DFT results

With r2SCAN meta-GGA, we obtain for cubic Sr₄CaB₃N₆ in No. 229 a bulk modulus B of 85 GPa.

With r2SCAN meta-GGA, we obtain for orthorhombic Sc₃Cu₄Ge₂Si₂ in No. 71 an energy below which phonons contribute half of the electrical resistivity at 77 K of 17 meV.

With r2SCAN+rVV10, we obtain for Ru₅Si₃(100)/AlF₃(0001) (remark: this method failed a lab check: work of separation) a W_sep of 0.801 J/m^2.

With r2SCAN meta-GGA, we obtain for orthorhombic SrCa₂Ir in No. 62 a cell volume per atom of 30.4 A^3/atom.

With SCAN+rVV10, we obtain for Se in C2/m (at 8 GPa) (remark: doubtful: the k-mesh, or the interpolation on it, may be too coarse) a cell volume per atom of 21.2 A^3/atom. In the lab, Se (P21/c) at ambient pressure shows a volume of 29.81 Å³/atom (299 K, diffraction).

With r2SCAN with HSE06's shift, we obtain for non-crystalline Al₀.₇B₀.₂₅Zr₀.₀₅O₁.₀₅₃N₀.₃₁₅ (remark: a learned potential made the glass) a computed optical band gap (Tauc) of 4.99 eV and a refractive index n at λ = 633 nm of 1.762.

Calculations on ZrTiC in R3m with r2SCAN meta-GGA yield a cell volume per atom of 15.5 A^3/atom.

Calculations on the (100) face of tetragonal BaPt₂As₂ in No. 139 (4.5 Å thick film) with HSEsol yield an average DOS within approximately ±0.2 eV of the Fermi level of 0.730 states/eV per atom.

Calculations on a two-dimensional (2D) nanosheet of triclinic HfZr₂S₃Te₃ in No. 1 (3-layer) with rVV10 yield a cleaving energy of 0.41 J/m^2.

With r2SCAN+rVV10, we obtain for hexagonal BN(0001)/HfSiO₄(101) a W_sep of 0.59 J/m^2, a closest atomic contact across the interface of 2.57 Å and an interface dipole potential step ΔV of -0.81 eV.

Calculations on orthorhombic perovskite CaRuO₃ with r2SCAN meta-GGA yield a relative volume increase due to zero-point motion of 0.81 % of volume, a volume V at T = 300 K of 11.47 A^3/atom, a density ρ at T = 300 K of 5.48 g/cc, a static-lattice bulk modulus of 193 GPa, a bulk modulus (0 K) of 187 GPa and a bulk modulus (300 K) of 185 GPa. As measured, CaRuO3 (Pnma) has a volume of 11.29 Å³/atom (diffraction).

With r2SCAN+D4, we obtain for orthorhombic Ir₂S₃ in No. 60 a cell volume per atom of 15.7 A^3/atom.

Calculations on CaNb2O6 in P-31m with r2SCAN meta-GGA yield a Pugh ratio (K/G) of 2.17, a longitudinal wave velocity of 6.38 km s⁻¹, a v_t of 3.41 km s⁻¹, an average sound velocity of 3.81 km s⁻¹, a Debye temperature of 479 K and a κ_ph,min of 1.3 W/m·K.

With r2SCAN+rVV10, we obtain for orthorhombic CsRbAgCl₄ in No. 63 an Ag 4d projected DOS at the Fermi level (states/eV per Ag atom) of 0.85 and a Cl 3p projected DOS at the Fermi level (states/eV per Cl atom) of 0.43.

With r2SCAN meta-GGA, we obtain for the (110) surface of FeCoNi4 in Pmm2 (6.0 Å film) a net spin moment of 1.32 μ_B/atom.

Calculations on NiFeS4 in P21/c with r2SCAN meta-GGA yield a net spin moment of 0.00 μ_B/atom.